DFT results

DFT (PBEsol) gives CaMg$_5$Sn$_6$ in C2/m (remark: without LO-TO splitting) a highest Γ-point phonon frequency of 204 1/cm. r2SCAN meta-GGA predicts that Ag$_8$CuNi in Cmmm (under biaxial strain of +3% in the (001) plane, other dimensions fixed) (remark: without LO-TO splitting) has a highest Γ-point phonon frequency of 176 1/cm. r2SCAN+rVV10 predicts that Rb$_2$AgVS$_4$ in Fddd (remark: without LO-TO splitting) has a highest Γ-point phonon frequency of 480 1/cm. DFT (PBEsol) gives ordered PbSe$_{0.6}$Te$_{0.4}$ in Immm (remark: without LO-TO splitting) a highest Γ-point phonon frequency of 137 1/cm. r2SCAN meta-GGA predicts that Fe$_3$N in C222$_1$ (remark: has imaginary modes; without LO-TO splitting) has a highest Γ-point phonon frequency of 563 1/cm. HSE06 hybrid DFT gives Hf$_2$ZrLiN in P4/mmm (remark: without LO-TO splitting) a highest Γ-point phonon frequency of 580 1/cm. r2SCAN meta-GGA gives LiBaBS$_3$ in P2$_1$/c (remark: without LO-TO splitting) a highest Γ-point phonon frequency of 858 1/cm. SevenNet-0 (machine-learned potential) predicts that BaYNO in P4/mmm (remark: without LO-TO splitting) has a highest Γ-point phonon frequency of 347 1/cm. DFT (PBEsol) gives CsCuC$_2$ in P4/mmm (in the RbCuC$_2$ lattice) (remark: without LO-TO splitting) a highest Γ-point phonon frequency of 1957 1/cm. In the lab, unstrained CsCuC2 (P42/mmc) shows a highest zone-centre phonon of 1945 cm⁻¹ (powder, Raman). r2SCAN meta-GGA gives ErMoO4F in P21/c (remark: without LO-TO splitting) a highest Γ-point phonon frequency of 997 1/cm. MACE-MPA-0 (machine-learned potential) predicts that MgAl$_2$Ga in I-4m2 (remark: without LO-TO splitting) has a highest Γ-point phonon frequency of 238 1/cm. r2SCAN meta-GGA predicts that Ce2N2Se in P-3m1 (-3% biaxial strain in the (0001) plane) (remark: without LO-TO splitting) has a highest Γ-point phonon frequency of 453 1/cm. SG4 predicts that Sc$_2$PbSnO$_6$ in R3 (remark: without LO-TO splitting) has a highest Γ-point phonon frequency of 653 1/cm. r2SCAN meta-GGA gives In$_3$Al$_2$As$_3$Bi$_2$ in R3m (remark: without LO-TO splitting) a highest Γ-point phonon frequency of 350 1/cm. r2SCAN meta-GGA gives BaTiSiO$_5$ in C2/c (remark: has imaginary modes; without LO-TO splitting) a highest Γ-point phonon frequency of 931 1/cm. r2SCAN meta-GGA predicts that Mn$_2$CoAl in F-43m (remark: without LO-TO splitting) has a highest Γ-point phonon frequency of 352 1/cm. rVV10 predicts that ordered Sr$_{0.5}$Ca$_{0.5}$I$_2$ in P2/m (ε$_{biax}$ = +2% in the (100) plane) (remark: without LO-TO splitting) has a highest Γ-point phonon frequency of 181 1/cm. r2SCAN meta-GGA gives CaPtSb in Pnma (remark: without LO-TO splitting) a highest Γ-point phonon frequency of 214 1/cm. DFT (PBEsol) gives CuNiIn3 in P3m1 (remark: without LO-TO splitting) a highest Γ-point phonon frequency of 213 1/cm. HSE06 hybrid DFT predicts that LaNiGe3 in I4mm (remark: without LO-TO splitting) has a highest Γ-point phonon frequency of 245 1/cm. DFT (PBEsol) gives Co$_2$AuSn$_2$ in P3m1 (under 3 GPa pressure) (remark: without LO-TO splitting) a highest Γ-point phonon frequency of 266 1/cm. DFT (PBEsol) gives B5P3AsSb in R3m (remark: without LO-TO splitting) a highest Γ-point phonon frequency of 782 1/cm. r2SCAN meta-GGA gives BaFe$_2$S$_3$ in Pm (remark: without LO-TO splitting) a highest Γ-point phonon frequency of 391 1/cm. SevenNet-l3i5+D3(BJ) (machine-learned potential) gives LaSeO$_3$F in P2$_1$/m (remark: without LO-TO splitting) a highest Γ-point phonon frequency of 806 1/cm. r2SCAN+U gives Y$_2$MnO$_4$(AsO$_4$) in I-4m2 (remark: without LO-TO splitting) a highest Γ-point phonon frequency of 882 1/cm. DFT (PBEsol) predicts that Al$_2$CO in P-4m2 (remark: without LO-TO splitting) has a highest Γ-point phonon frequency of 803 1/cm. SevenNet-l3i5 (machine-learned potential) gives Mg$_3$Zr$_2$ in R-3m (remark: without LO-TO splitting) a highest Γ-point phonon frequency of 237 1/cm. N12 predicts that HfSn$_2$O$_6$ in P-31m (remark: without LO-TO splitting) has a highest Γ-point phonon frequency of 717 1/cm. r2SCAN meta-GGA gives ordered Ga$_{0.75}$Al$_{0.25}$P$_{0.5}$As$_{0.5}$ in P3m1 (remark: without LO-TO splitting) a highest Γ-point phonon frequency of 423 1/cm. CHGNet 0.3.0 (machine-learned potential) gives Ca3SrNb2O9 in P-3m1 (remark: without LO-TO splitting) a highest Γ-point phonon frequency of 861 1/cm. DFT (PBEsol) gives GaBr$_2$I in P6$_3$/mmc (under biaxial strain of -1.5% in the (11-20) plane, other dimensions fixed) (remark: without LO-TO splitting) a highest Γ-point phonon frequency of 208 1/cm. MACE-MPA-0 (machine-learned potential) gives YPt$_3$P in I4mm (remark: without LO-TO splitting) a highest Γ-point phonon frequency of 427 1/cm.